First-principles data

compound & symmetry & case & method & remark & maximum zone-center phonon frequency (no LO-TO splitting) [cm^-1] & observed \\
\hline
Al$_{3}$OsU$_{2}$ & P6$_{3}$/mmc, hexagonal & - & r²SCAN & without LO-TO splitting & 427 & - \\
LaSrPS & R3m, rhombohedral & - & r2SCAN+rVV10 & without LO-TO splitting & 271 & - \\
V$_{8}$Tl$_{2}$O$_{21}$ & C2/m, monoclinic & - & r²SCAN & has imaginary modes; without LO-TO splitting & 1066 & - \\
AgPS & Pnma & at 4.5 GPa & GGA-PBEsol & without LO-TO splitting & 526 & - \\
ordered Hg$_{0.5}$Zn$_{0.5}$Se$_{0.75}$Te$_{0.25}$ & C2, monoclinic & - & PET-OMAD-S (machine-learned potential) & without LO-TO splitting & 213 & - \\
Sn$_{2}$CuBa & R$\bar{3}$m, rhombohedral & - & MACE-MPA-0 (machine-learned potential) & without LO-TO splitting & 124 & - \\
ordered CdS$_{0.8}$Te$_{0.2}$ & P3m1, trigonal & - & r²SCAN & without LO-TO splitting & 291 & - \\
InZnKCl$_{6}$ & P312, trigonal & - & SevenNet-0 (machine-learned potential) & without LO-TO splitting & 242 & - \\
ordered In$_{0.8}$Al$_{0.2}$As$_{0.6}$Sb$_{0.4}$ & R3m, rhombohedral & - & GGA-PBEsol & without LO-TO splitting & 306 & - \\
Co$_{6}$VTa & Pmm2, orthorhombic & - & GGA-PBEsol & without LO-TO splitting & 290 & - \\
ordered Cd$_{0.25}$Zn$_{0.5}$Hg$_{0.25}$Se$_{0.25}$Te$_{0.75}$ & Cm, monoclinic & +2% biaxial (001) strain at constant perpendicular cell length & Stillinger-Weber (force field) & without LO-TO splitting & 279 & - \\
Co4InSn2Sb & I4/mmm & - & GGA-PBEsol & without LO-TO splitting & 238 & - \\
MnCu$_{2}$SiSe$_{4}$ & I$\bar{4}$2m, tetragonal & same cell size and shape as Cu$_{2}$CdSiSe$_{4}$ & LC-ωPBE & without LO-TO splitting & 447 & - \\
ScBN$_{2}$ & R3m, rhombohedral & - & HSE & without LO-TO splitting & 1027 & - \\
Mn3Ag3O4 & R-3m & - & PET-OMat-S (machine-learned potential) & not the ground state; without LO-TO splitting & 591 & - \\
MgCaBaSbP & Cmc2$_{1}$, orthorhombic & - & r2SCAN+rVV10 & without LO-TO splitting & 300 & - \\
SbB3P2As2 & P3m1 & on the lattice of AlB3P2As2 & r²SCAN & without LO-TO splitting & 817 & - \\
La2AuZnSi2 & P-6m2 & - & vdW-DF-C09 & without LO-TO splitting & 309 & - \\
ordered In$_{0.5}$Al$_{0.5}$P$_{0.25}$Sb$_{0.75}$ & P$\bar{4}$m2, tetragonal & - & N12 & without LO-TO splitting & 335 & - \\
Co$_{6}$FeMn$_{5}$ & Cmmm, orthorhombic & - & MEAM (force field) & without LO-TO splitting & 286 & - \\
La2PtAuZn4 & Amm2 & - & GGA-PBEsol & without LO-TO splitting & 190 & - \\
NiCo$_{2}$Mo$_{3}$Si$_{3}$ & P3m1, trigonal & - & GGA-PBEsol & without LO-TO splitting & 369 & - \\
BiGdO$_{3}$ & Cm, monoclinic & - & r²SCAN & without LO-TO splitting & 585 & - \\
Al$_{5}$Ag & P$\bar{3}$m1, trigonal & - & GGA-PBEsol & without LO-TO splitting & 316 & - \\
zinc-blende Si$_{0.5}$Ge$_{0.5}$ & - & shear strain of +2.4% between the [001] and [110] directions & GGA-PBEsol & without LO-TO splitting & 410 & Si0.5Ge0.5 (diamond-type random alloy, Fd-3m): highest zone-centre phonon = 490 cm⁻¹ (film, 300 K, Raman scattering) \\
AgSeO3 & P21/m & - & SevenNet-0 (machine-learned potential) & without LO-TO splitting & 762 & - \\
CdZn6S7 & R3m & - & GGA-PBEsol & without LO-TO splitting & 345 & - \\
Al$_{2}$MnO$_{4}$ & Imma, orthorhombic & - & r2SCAN+U & without LO-TO splitting & 746 & Al2MnO4 (Fd-3m): highest zone-centre phonon = 775 cm⁻¹ (single crystal, Raman) \\
CoMn$_{4}$Ta$_{5}$ & P4/mmm, tetragonal & - & PET-OMat-S (machine-learned potential) & without LO-TO splitting & 284 & - \\
ordered AgTe$_{0.5}$S$_{1.5}$ & Cmc2$_{1}$, orthorhombic & - & r2SCAN+rVV10 & has imaginary modes; without LO-TO splitting & 347 & - \\
NiNb$_{5}$ & P4/mmm, tetragonal & - & r²SCAN & without LO-TO splitting & 227 & - \\
Hg$_{2}$Cd$_{5}$S$_{7}$ & R3m, rhombohedral & - & SevenNet-l3i5 (machine-learned potential) & without LO-TO splitting & 275 & - \\